Computed values

Calculations on Cd5S3Te2 in Imm2, orthorhombic with DFT-PBEsol yield a theoretical Eg^dir of 0.210 eV.
Calculations on Ni2SiO4 in Fd-3m, cubic with MS2 yield a spin magnetic moment μS on the nickel atom of 1.64 Bohr magnetons. In the lab, Ni2SiO4 (Pnma) shows an ordered moment of 2.03 μB (for Ni, 2 K, neutron powder diffraction).
With DFT (r2SCAN), we obtain for In2ZnPt2 in P-3m1, trigonal a per-atom electron population of the occupied Pt(5d) states of 9.2, a DOS-weighted average of E − EF over occupied Pt 5d states of -3.35 eV, a per-atom electron population of the occupied Zn(3d) states of 10, a DOS-weighted average of E − EF over occupied Zn 3d states of -7.32 eV, a per-atom electron population of the occupied In(5s) states of 1.1 and a DOS-weighted average of E − EF over occupied In 5s states of -6.36 eV.
With DFT (r2SCAN), we obtain for Al6Ag5Y3 in Immm, orthorhombic an avg. Bader vol. (Y) of 16.4 Å^3, an avg. Bader vol. (Ag) of 27.0 Å^3 and an avg. Bader vol. (Al) of 14.7 Å^3.
With r2SCAN+D4, we obtain for Li2Te7 in P-3m1, trigonal a magnetic moment per atom of 0.00 Bohr magnetons per atom.
With DFT-PBEsol, we obtain for VFe3 in Pm-3m (+0.5% uniaxial strain along [111]) (remark: doubtful) a theoretical energy band gap of 0.00 eV.
Calculations on Fd-3m C(100) on C2/c BeP2(11-1) with r2SCAN+rVV10 yield a work of interfacial separation of 3.38 J m-2 and a minimum interfacial distance of 1.72 angstrom.
Calculations on MgCr2O6 in Amm2 with r2SCAN+U yield a band-gap shift per unit pressure of 10.1 meV/GPa, a theoretical band gap volume deformation potential of -0.64 eV, a theoretical V(∂Eg^dir/∂V) of -0.75 eV, a logarithmic volume derivative of the magnetic moment of 0.33 and a bulk modulus under hydrostatic loading of 63.0 GPa.
Calculations on MgRbAsBr5Cl in P1, triclinic with r2SCAN+SOC yield a mixing enthalpy with respect to P312 RbMgAsCl6 and P312 RbMgAsBr6 of -0.682 meV per atom.
With DFT (r2SCAN), we obtain for Sn5Au6Ce3 in Pmmn, orthorhombic a DOS(EF) (with SOC) of 0.41 per eV per atom.
With DFT (r2SCAN), we obtain for Au2RhSr8 in C2/m, monoclinic a per-atom electron population of the occupied Rh(4d) states of 9.2, a DOS-weighted average of E − EF over occupied Rh 4d states of -1.84 eV, a per-atom electron population of the occupied Au(5d) states of 9.9 and a DOS-weighted average of E − EF over occupied Au 5d states of -4.77 eV.
With r2SCAN with HSE06's shift, we obtain for amorphous In61Sn34Si5 oxide (remark: a learned potential made the glass) an index of refraction at 633 nm of 2.086.